Computed values

Formula  Space group  System  Theory  Result  expt.
Br2CsF  P4/mmm  biaxially strained by +3% in the (001) plane, cell otherwise fixed  r2SCAN meta-GGA  average nearest-neighbour interatomic distance 2.585 Å; shortest center-to-vertex distance in the F coordination polyhedron 2.475 Å; longest F bond length in the first coordination shell 2.475 Å  -
Zr5Ga2Si (zirconium gallium silicide)  Cmcm  -  r2SCAN meta-GGA  theoretical band gap 0.0 eV  -
Tl2Te3 (thallium telluride)  C2/c  -  HSE06 hybrid DFT  theoretical band gap 0.9 eV  band gap = 0.68 eV
TlFeCrF6  P42/mmc  -  r²SCAN+U  crystallographic density Dx 5.41 g/cm³  -